Computed values

| Compound | Space group | measured | Theory | Remark | Heat of formation [eV/atom] |
|---|---|---|---|---|---|
| FeCo2Rh | I-4m2 | - | PET-OMat-S (machine-learned potential) | - | 0.0 |
| Hf6MoFe5 | Cmmm | - | r2SCAN meta-GGA | - | -0.1 |
| Rb3ClBr2 | P-3m1 | - | DFT-LDA | - | -2.2 |
| scheelite-type CaMoO4 | - | formation enthalpy -1545 kJ/mol (298.15 K, solution calorimetry and solubility) | DFT-LDA | - | -2.8 |
| NaCo2Se2 | I4/mmm | - | DFT (PBEsol) | - | -0.4 |
| δ-AlO(OH) | Pmn21 | Al2O3(H2O) (boehmite, Cmcm): formation enthalpy -471 kcal/mol (298 K) | r2SCAN meta-GGA | - | -2.5 |
| Hf2TiN | Immm | - | r2SCAN meta-GGA | - | -1.0 |
| Rb3SrCe2S6 | C2/m | - | r2SCAN+rVV10 | - | -2.1 |
| CsAu5Ga9 | P63/mmc | - | r2SCAN meta-GGA | - | -0.3 |
| Eu2ZnH6 | P-3m1 | - | MACE-MPA-0 (machine-learned potential) | - | -0.4 |
| MgNbCo2 | Fm-3m | - | DFT (PBEsol) | - | -0.1 |
| CaAg2HfO4 | P42/nnm | - | r2SCAN meta-GGA | - | -2.1 |
| Sr2VS4 | Pnma | - | r2SCAN meta-GGA | - | -1.8 |
| Ni4Cu7Zn | P-1 | - | r2SCAN meta-GGA | - | 0.0 |
| ScCa2TaO6 | Fm-3m | - | r2SCAN meta-GGA | - | -3.4 |
| Ca6Si2N | Fm-3m | - | r2SCAN+rVV10 | - | -0.7 |
| Rb4AgNp3O12 | Im-3m | - | r2SCAN meta-GGA | - | -2.5 |
| Cs2LiPaSe4 | P2/m | - | r2SCAN+rVV10 | - | -1.5 |
| Hf2MnPd | Fm-3m | - | RPA@r2SCAN | doubtful: it includes the strain energy of another functional's geometry | -0.4 |
| Y2AsO | R-3m | - | r2SCAN meta-GGA | - | -2.2 |
| MnPtSeS3 | Pm | - | DFT-LDA | not the ground state; doubtful: it includes the strain energy of another functional's geometry | -0.5 |
| Cr2TiO4 | I41/amd | - | r2SCAN+U | - | -2.4 |
| NdAlGe | I41md | - | DFT (PBE) | - | -0.7 |
| TiNbSi4 | P-1 | - | MACE-MPA-0 (machine-learned potential) | - | -0.5 |
| ordered Hf0.5Zr0.5Zn | P4/mmm | - | r2SCAN meta-GGA | - | -0.3 |
| Y4MgCr3O12 | P-1 | - | r2SCAN+U | - | -3.2 |
| SrSn3Se4 | Pm-3m | - | DFT-LDA | - | -0.8 |
| C14H15BrN2O | P21 | - | r2SCAN+rVV10 | - | 0.0 |
| Ba6IrCu2 | Pnnm | - | r2SCAN meta-GGA | - | -0.1 |
| ZnTe | P63/mmc | ZnTe (F-43m): formation enthalpy -28.5 kcal/mol, or -0.618 eV/atom (298 K) | AM05 | - | -0.1 |
| La2CuAu | Amm2 | - | vdW-DF-C09 | doubtful: it includes the strain energy of another functional's geometry | -0.4 |
| Ag3ZrCl7 | Cm | - | r2SCAN+rVV10 | - | -1.3 |